First-principles data

At the r2SCAN level, LaRhPdIn (P-3m1) shows a mean atomic volume of 21.6 Å3/atom.
According to r²SCAN+D3(BJ), Al4SnSiSe2 (I-4) has a mean atomic volume of 24.8 Å3/atom.
According to LDA, FeP (I4/mmm) has a mean atomic volume of 12.0 Å3/atom. When FeP (Pna21) is measured, the volume is 11.65 Å³/atom (diffraction).
At the r2SCAN level, Mg₃RhSn₃ (P6₃/mmc) shows a mean atomic volume of 21.4 Å3/atom.
At the HSEsol level, tetrahedrite Cu₁₂Sb₄S₁₃ shows a mean atomic volume of 18.6 Å3/atom. Experiment gives it a volume of 19.00 Å³/atom (295 K, diffraction).
According to HSE06+D3(BJ), SrBi4O6Br2 (I4/mmm) has a mean atomic volume of 18.1 Å3/atom.
At the PBEsol level, Al₂NP (P3m1) shows a mean atomic volume of 15.0 Å3/atom.
At the r²SCAN+U level, Cs₃SrNp₂O₉ (P3m1) shows a mean atomic volume of 17.8 Å3/atom.
At the r2SCAN level, FrKLuAgCl₆ (F4̄3m) shows a mean atomic volume of 29.7 Å3/atom.
At the r2SCAN level, AlB₄N₅ (Imm2) shows a mean atomic volume of 6.7 Å3/atom.
At the HSE06 level, CuInSiTe₄ (I4̄) shows a mean atomic volume of 31.9 Å3/atom.
According to optPBE-vdW, Ir₁₀CoNi (I4/mmm) has a mean atomic volume of 14.2 Å3/atom.
According to r²SCAN+rVV10, PaZrBr₅ (P2₁/m) has a mean atomic volume of 28.4 Å3/atom.
According to r2SCAN, LiAg5Cl6 (C2/m) has a mean atomic volume of 20.7 Å3/atom.
At the r2SCAN level, Sc2Fe3Si5 (P4/mnc) shows a mean atomic volume of 13.3 Å3/atom.
At the r2SCAN level, La₃Zn₂Al₄ (C2/m) shows a mean atomic volume of 24.4 Å3/atom.
According to r2SCAN, Ag₂Au₂Al (C2/m) has a mean atomic volume of 16.9 Å3/atom.
According to r2SCAN, Co₂Si (Pbcm) has a mean atomic volume of 10.9 Å3/atom. In experiments on Co2Si (Pnma), the volume is 10.89 Å³/atom (diffraction).
At the r²SCAN+rVV10 level, CsScPuBr6 (C2) shows a mean atomic volume of 40.3 Å3/atom.
According to HSE06, MnAu5 (P-62m) (at 3 GPa) has a mean atomic volume of 17.1 Å3/atom.
According to LDA, CsI (P6₃/mmc) has a mean atomic volume of 64.6 Å3/atom. Experimentally, CsI (Pm-3m) has a volume of 47.62 Å³/atom (diffraction).
At the r²SCAN+U level, Cu3FeCmTi3O12 (R-3) shows a mean atomic volume of 10.3 Å3/atom.
At the r2SCAN level, Pt₁₂AgSb₃ (P4/mmm) shows a mean atomic volume of 16.4 Å3/atom.
At the r2SCAN level, TaNbMo (Imma) shows a mean atomic volume of 17.8 Å3/atom.
At the r2SCAN level, Mg2NiIr (P4/mmm) shows a mean atomic volume of 14.3 Å3/atom.
At the OFR2 level, Mn3Si (Pm-3n) (remark: doubtful) shows a mean atomic volume of 10.7 Å3/atom. Measurements on Mn3Si (Fm-3m) find a volume of 11.71 Å³/atom (diffraction).
At the PBEsol level, In₂SnSb (R3m) shows a mean atomic volume of 28.5 Å3/atom.
According to r²SCAN+rVV10, ordered Mg₀.₂Cd₀.₈Se (I4̄) has a mean atomic volume of 27.9 Å3/atom.
At the r2SCAN level, ZnBe₂Se₃ (Cc) shows a mean atomic volume of 18.9 Å3/atom.
At the MACE-MPA-0 (machine-learned potential) level, Y₄CuZn (P4/mmm) shows a mean atomic volume of 25.9 Å3/atom.
According to r2SCAN, ScCoZn3 (P-1) has a mean atomic volume of 15.0 Å3/atom.
At the HSE06 level, ordered Mg₀.₇₅Zn₀.₂₅Se₀.₂₅S₀.₅Te₀.₂₅ (Pmm2) (ordered Pmm2 structure with 29% unlike-atom pairs) shows a mean atomic volume of 25.1 Å3/atom.